C10H24Br2GeP2 in C2/c
functional: r2SCAN+rVV10
volume: 9.9 Å³ per atom

B2 RuTi in Pm-3m
functional: GGA-PBEsol
volume: 14.1 Å³ per atom
lab value: volume 14.47 Å³/atom (diffraction)

Mn3F10 in Cmmm
functional: r2SCAN+U
volume: 13.1 Å³ per atom

shirokshinite (Mg2NaKSi4O10F2)
functional: r2SCAN+rVV10
volume: 11.9 Å³ per atom
lab value: volume 12.02 Å³/atom (diffraction)

In3AlP2Sb2 in Pmm2
functional: r²SCAN
volume: 28.7 Å³ per atom

titanium triselenide (TiSe3) in P2_1/m
functional: vdW-DF-cx
volume: 20.6 Å³ per atom

Hf2Se3 in Fddd
functional: r2SCAN+rVV10
volume: 22.1 Å³ per atom

AuCrSc2C in Cmmm, spins up-up-down
functional: GGA-PBEsol
volume: 15.3 Å³ per atom

KHSe in P2_1/m
functional: HSE
remark: doubtful: it relaxed to a cell whose proportions differ from the given one's by over 8%
volume: 26.5 Å³ per atom

Ga7Ag5Ca in Imm2
functional: r²SCAN
volume: 18.2 Å³ per atom

AlAu in Pnma
functional: r²SCAN
volume: 17.3 Å³ per atom

Pd2Gd4LiSb in I4/mcm
functional: r²SCAN
volume: 25.0 Å³ per atom